Lu3Ni2Ge2 (space group Pbcm) was studied in PBE, where its lattice constant a equals 5.484 Å, its lattice constant b equals 7.610 Å and its lattice constant c equals 12.43 Å. Within PET-OMat-S (machine-learned potential), BInN2 (space group I-42d) is found to have a lowest optical phonon at the zone centre (negative if imaginary) of 157.2 cm⁻¹, a mean lattice thermal conductivity at 300 K of 18.76 W/(m K), a lattice thermal conductivity across the c axis at 300 K of 20.31 W/(m K), a lattice thermal conductivity along the c axis at 300 K of 15.65 W/(m K) and a mean lattice thermal conductivity at 300 K with a single isotope of each element of 18.93 W/(m K). CsScSn (space group P4/nmm) was studied in r2SCAN, where its density equals 4.15 g/cm³, its energy above competing phases equals 41 meV/atom and its cohesive energy equals 3.13 eV/atom. SbAs (antimony arsenide) (space group P63mc) was studied in HSE06+D3, where its volume equals 32.8 Å³ per atom. In the lab, SbAs (R-3m) shows a volume of 25.35 Å³/atom (diffraction).